compound, space group, case, theory, remark, result, observed
GaAlP2, P-4m2, at 6 GPa, TM, -, volume per atom 19.0 Å³/atom, -
orthorhombic Pd₁₃Zn₃, Amm2, -, r2SCAN, -, magnetic moment 0.00 μ_B/atom, -
orthorhombic NaAg₂F₃, Pmmn, -, r2SCAN, -, "electron DOS effective mass 0.52 m_0; effective density of states at the conduction band edge at 300 K 9.4e+18 cm^-3; energy separation to the next conduction band 1.10 eV; hole effective mass 2.6 m_0; m*_DOS,h 7.3 m_0; effective density of states at the valence band edge at 300 K 4.9e+20 cm^-3", -
Ca2CoZrO6, P21/c, -, r2SCAN+U, -, zz component of the Ca electric-field-gradient tensor in its principal axis system -2.17 ×10²¹ V/m²; EFG asymmetry parameter η at the Ca site 0.37; magnitude of the Ca quadrupole coupling constant 2.14 MHz; highest-frequency Ca NQR line 0.451 MHz; zz component of the Co electric-field-gradient tensor in its principal axis system 14.2 ×10²¹ V/m²; EFG asymmetry parameter η at the Co site 0.07, -
tetragonal Cu₄Si, I4/m, -, r2SCAN, -, ρλ along the worst axis 9.31 ×10⁻¹⁶ Ω m², -
monoclinic V₂Ni₆Pt, C2/m, -, r2SCAN, -, reflectivity at 450 nm 71 %; reflectivity at 550 nm 71 %; reflectivity at 633 nm 70 %; reflectivity at 650 nm 70 %, -
rhombohedral BaMnMo₂O₈, R3̄, -, r2SCAN+U, -, average electron effective mass 11.00 m_0, -
monoclinic MnGa₂Sn, P2₁/c, -, r2SCAN, -, mass per unit volume 6.97 g/cm^3; signed distance to the hull of all other phases (positive above) 142 meV per atom; cohesive energy Ec 3.04 eV atom⁻¹; density of states at the Fermi level 0.37 per eV per atom, -
trigonal PdRh₂Al₃, P3̄m1, -, PET-OMAD-S (machine-learned potential), doubtful: the cell and its end members may not have kept one structure, ΔE_mix vs. Pm3̄m RhAl and Pm3̄m PdAl 35.09 meV per atom, -
cubic Ba₂FeHfO₆, Fm3̄m, -, r2SCAN+U, -, bulk modulus B 153 GPa, -
tetragonal FePd₄, I4/m, -, r2SCAN, -, volume per atom 14.5 Å³/atom, -
monoclinic Ti(PO₄)F, C2/c, conduction-band electrons, HSE06 with spin–orbit coupling, -, Seebeck coefficient α for a doping density of 1e+18/cm³ at 900 K -815 μV/K; Seebeck coefficient α for a doping density of 1e+19/cm³ at 900 K -617 μV/K; Seebeck coefficient α for a doping density of 1e+20/cm³ at 900 K -419 μV/K; Seebeck coefficient α for a doping density of 1e+21/cm³ at 900 K -224 μV/K, -
Sr2GaSbO6, I4/m, -, HSE06, -, calculated electronic band gap 3.24 eV, "band gap = 3.52 eV (powder, 295 K, diffuse reflectance)"
monoclinic TiNi₃Si₄, Pm, -, optB88-vdW, -, density of states N(E) averaged over approximately EF ± 0.4 eV 0.541 states/eV per atom, -
kagome-staircase manganese orthovanadate, -, -, r2SCAN+U, -, average electron effective mass 8.10 m_0, -
orthorhombic Ti₆Co₂Ir, Immm, -, r2SCAN, -, real part ε1 of the complex permittivity for 633 nm light 4.6; imaginary part of the dielectric constant at a wavelength of 633 nm 31, -
"Pnma NdScO₃(001) grown on P4̄m2 AlGaAs₂(112) [zincblende (110)], coincidence cell 4", -, -, r2SCAN+rVV10, -, W_sep 1.72 J m⁻²; minimum distance across the interface d_min 1.77 Å; interface dipole barrier -1.84 eV, -
cubic Eu₂FeH₆, Fm3̄m, -, r2SCAN, -, ΔE to next VB (same spin) 0.00 eV; splitting between the highest spin-up and highest spin-down valence states 1.63 eV, -
K5IBr4, I4/mmm, -, r2SCAN+rVV10, -, average electron effective mass 0.39 m_0, -
monoclinic Li₂TlRhF₆, C2/c, -, r2SCAN, -, volume per atom 13.4 Å³/atom, -
LiBa2AgP2, P-6m2, -, PET-OMAD-S+D3(BJ) (machine-learned potential), -, enthalpy of formation -0.86 eV atom⁻¹, -
monoclinic AgAuCu₄, C2/m, [010] axis strained uniaxially by -0.5%, LDA, -, density of states N(E) averaged over approximately EF ± 0.4 eV 0.273 states/eV per atom, -
CoIn6, P4/mmm, -, r2SCAN, -, volume per atom 23.0 Å³/atom, -
LiSiON, Pca21, at 300 K, r2SCAN, -, cutoff frequency for 50% of the phonon heat transport in 100 nm grains 152 1/cm; cutoff frequency for 90% of the phonon heat transport in 100 nm grains 389 1/cm, -